Calculations on NaLiFe₂Si₄O₁₂ in C2, No. 5 with r2SCAN+U shifted to the HSE06 gap yield an optical absorption edge at 1 μm⁻¹ (direct transitions only) of 4.15 eV, a computed absorption onset energy minus bandgap of 0.12 eV, an optical absorption edge at 10 μm⁻¹ (direct transitions only) of 4.61 eV, a direct optical absorption coefficient α at λ = 589 nm of 0.00 per μm and a theoretical maximum power conversion efficiency of a 0.5 μm thick solar cell from direct absorption of 0.0 %. With DFT-r2SCAN, we obtain for the (10-13) surface of Ta4Fe3 in P6/mmm a specific surface energy of 2.89 J/m2. Calculations on a Ba₃PtS₂(001) slab in Immm, No. 71 (terminated by a half-occupied layer of BaPt over BaS, from the bulk band edges) with DFT-HSE06 yield a surface ionization potential (IP) of 4.39 eV. With r2SCAN+rVV10, we obtain for CsLaMnS₃ in Cmcm, No. 63 an energy above the ground-state hull of 33 meV/atom, a cohesive energy (E_coh) of 4.78 eV atom⁻¹ and a crystallographic density D_x of 3.93 g/cc. Calculations on indium at the copper position in 2H-ScCuO₂ (1 in 8) with DFT-HSE06 yield an a-axis lattice constant of 3.229 angstrom, a c of 11.62 angstrom, an avg. dopant–NN distance (2 neighbors) of 2.211 angstrom and a ΔV_atom/V_atom of 2.012 %. With DFT-r2SCAN, we obtain for ZrIrCu₄ in F4̄3m, No. 216 a mean atoms-in-molecules (AIM) basin volume for Zr of 12.6 Å³, a mean atoms-in-molecules (AIM) basin volume for Ir of 20.6 Å³ and a mean atoms-in-molecules (AIM) basin volume for Cu of 11.5 Å³. Calculations on Sc₃VRu₄ in R3̄m, No. 166 with DFT-r2SCAN yield a modulus of rigidity of 80.2 GPa, a tensile modulus of 209 GPa, a Poisson ratio (ν) of 0.30, a crystallographic density D_x of 7.93 g/cc, a bulk modulus (K) of 178 GPa and a Ranganathan–Ostoja-Starzewski anisotropy index of 0.39. Calculations on Ta vacancy in half-Heusler TaCoSn in F-43m (in the growth that favours it most) with r2SCAN with HSE06 band edges yield a formation energy ΔE_f with the Fermi level at the center of the bandgap of 3.06 eV. Calculations on MoPt₁₂Zn₃ in P4/mmm, No. 123 with DFT-r2SCAN yield a heat of formation of -0.37 eV atom⁻¹. Calculations on AgCuIn₂Se₄ in I4̄2m, No. 121 with DFT-HSE06 yield a computed band gap of 0.63 eV. Experiment gives AgCuIn2Se4 (alloy, I-42d) a band gap of 1.14 eV (film, optical absorption). Calculations on α-sodium thiophosphate with DFT-HSE06 yield an atomic volume of 21.6 Å^3/atom. Experimentally, it has a volume of 21.44 Å³/atom (300 K, diffraction). Calculations on Sc2HfZnN in P4/mmm with DFT-r2SCAN yield a C11 of 262 GPa, a C12 of 48.5 GPa, a C13 of 60.0 GPa, a C33 of 320 GPa, a C44 of 95.0 GPa and a C66 of 90.3 GPa.